| Crystal | Symmetry | expt. | Functional | Remark | Result |
|---|---|---|---|---|---|
| cesium rubidium mercury fluoride Cs₂RbHg₃F₁₂ | C2, no. 5 | - | hybrid DFT (HSE06) | - | sizes of the largest moments within atomic spheres (Hg) 0.33 μB; sizes of the largest moments within atomic spheres (F) 0.18 μB |
| Br6 Cl2 Na6 Ni1 | Fm3̄m, no. 225 | - | hybrid DFT (HSE06) | - | sizes of the largest moments within atomic spheres (Ni) 1.67 μB |
| VPN3 | Amm2 | - | hybrid DFT (HSE06) | - | sizes of the largest moments within atomic spheres (V) 0.86 μB |
| cesium iridium tungsten oxide CsIrWO₆ | Imma, no. 74 | - | hybrid DFT (HSE06) | - | sizes of the largest moments within atomic spheres (Ir) 0.80 μB |
| Ca₂FeIrO₆ double perovskite | - | - | hybrid DFT (HSE06) | - | sizes of the largest moments within atomic spheres (Fe) 3.98 μB; sizes of the largest moments within atomic spheres (Ir) 0.87 μB; sizes of the largest moments within atomic spheres (O) 0.24 μB |
| MgCoSiO4 | Pnma | - | hybrid DFT (HSE06) | - | sizes of the largest moments within atomic spheres (Co) 2.63 μB |
| H1 Na1 Ni1 O7 P2 | P1̄, no. 2 | - | hybrid DFT (HSE06) | - | sizes of the largest moments within atomic spheres (Ni) 1.75 μB |
| Ba2Cu3O5 | Cmmm | - | hybrid DFT (HSE06) | - | sizes of the largest moments within atomic spheres (Cu) 0.66 μB |
| calcium cobalt fluoride Ca₂CoF₇ | Pnma, no. 62 | - | hybrid DFT (HSE06) | - | sizes of the largest moments within atomic spheres (Co) 3.18 μB; sizes of the largest moments within atomic spheres (F) 0.15 μB |
| lithium manganese oxide Li₆Mn₂O₇ | P1̄, no. 2 | - | hybrid DFT (HSE06) | - | sizes of the largest moments within atomic spheres (Mn) 2.56 μB |
| Rb5Hg3F12 | P-62m | - | hybrid DFT (HSE06) | - | sizes of the largest moments within atomic spheres (Hg) 0.11 μB |
| Cu1 H3 O7 S1 Tb1 | Pnma, no. 62 | - | hybrid DFT (HSE06) | 4f moments left out | sizes of the largest moments within atomic spheres (Cu) 0.76 μB |
| Na₂Mn₂(C₂O₄)(SO₃)₂·2H₂O | C2/c, no. 15 | - | hybrid DFT (HSE06) | - | sizes of the largest moments within atomic spheres (Mn) 4.26 μB |
| Ag2 Mo3 O1 Se6 | P6̄2m, no. 189 | - | hybrid DFT (HSE06) | - | sizes of the largest moments within atomic spheres (O) 0.53 μB |
| Cr1 K1 O8 S2 | P3̄, no. 147 | - | hybrid DFT (HSE06) | - | sizes of the largest moments within atomic spheres (Cr) 2.47 μB |
| K3NpO2F5 | I41/amd | - | hybrid DFT (HSE06) | - | sizes of the largest moments within atomic spheres (Np) 0.81 μB |
| barium iridium oxide Ba₄IrO₆ | R3̄c, no. 167 | - | hybrid DFT (HSE06) | - | sizes of the largest moments within atomic spheres (Ir) 0.52 μB |
| cobalt manganese chromium oxide CoMnCrO₄ | Imma, no. 74 | - | hybrid DFT (HSE06) | - | sizes of the largest moments within atomic spheres (Mn) 3.99 μB; sizes of the largest moments within atomic spheres (Cr) 2.45 μB |
| calcium chromium tantalum oxide Ca₂CrTaO₆ | P2₁/m, no. 11 | - | hybrid DFT (HSE06) | - | sizes of the largest moments within atomic spheres (Cr) 2.44 μB |
| Li3Ni2F7 | Cmc21 | - | hybrid DFT (HSE06) | - | sizes of the largest moments within atomic spheres (Ni) 1.75 μB |
| rubidium iron bromide RbFeBr₃ | P1̄, no. 2 | RbFeBr3 (P63cm): ordered moment 2 μB (powder, for Fe, 4.5 K, collinear model, one-third of Fe moments zero, neutron diffraction) | hybrid DFT (HSE06) | - | sizes of the largest moments within atomic spheres (Fe) 3.56 μB |
| cesium manganese indium chloride Cs₄Mn₃InCl₁₂ | Im3̄m, no. 229 | - | hybrid DFT (HSE06) | - | sizes of the largest moments within atomic spheres (Mn) 4.42 μB; sizes of the largest moments within atomic spheres (In) 0.29 μB |
| cesium palladium sulfide Cs₃PdS₂ | R3̄c, no. 167 | - | hybrid DFT (HSE06) | - | sizes of the largest moments within atomic spheres (Pd) 0.51 μB; sizes of the largest moments within atomic spheres (S) 0.12 μB |
| sodium iron rhodium oxide Na₄FeRhO₆ | C2, no. 5 | - | hybrid DFT (HSE06) | - | sizes of the largest moments within atomic spheres (Fe) 4.03 μB; sizes of the largest moments within atomic spheres (Rh) 1.04 μB |
| cesium iron fluoride Cs₃Fe₂F₉ | P6₃/mmc, no. 194 | - | hybrid DFT (HSE06) | - | sizes of the largest moments within atomic spheres (Fe) 4.02 μB; sizes of the largest moments within atomic spheres (F) 0.13 μB |
| Na3Li2UO6 | C2/m | - | hybrid DFT (HSE06) | - | sizes of the largest moments within atomic spheres (O) 0.23 μB |
| Rb2NaUCl8 | P2/m | - | hybrid DFT (HSE06) | - | sizes of the largest moments within atomic spheres (U) 1.06 μB |
| lithium silver calcium fluoride Li₂AgCaF₈ | C2/m, no. 12 | - | hybrid DFT (HSE06) | - | sizes of the largest moments within atomic spheres (Ag) 0.42 μB; sizes of the largest moments within atomic spheres (F) 0.15 μB |
| barium nickel indium oxide BaNi₂In₈O₁₅ | Cmc2₁, no. 36 | - | hybrid DFT (HSE06) | - | sizes of the largest moments within atomic spheres (Ni) 1.70 μB |
| orthorhombic CuGeO3 | Pmma | - | hybrid DFT (HSE06) | - | sizes of the largest moments within atomic spheres (Cu) 0.76 μB |
| Cr5O8 | C2/m | - | hybrid DFT (HSE06) | - | sizes of the largest moments within atomic spheres (Cr) 2.29 μB; sizes of the largest moments within atomic spheres (O) 0.15 μB |
| monoclinic FeAsO₄ | - | ordered moment 4.01 μB (for Fe, 4.2 K, time-of-flight neutron powder diffraction) | hybrid DFT (HSE06) | - | sizes of the largest moments within atomic spheres (Fe) 3.94 μB; sizes of the largest moments within atomic spheres (O) 0.12 μB |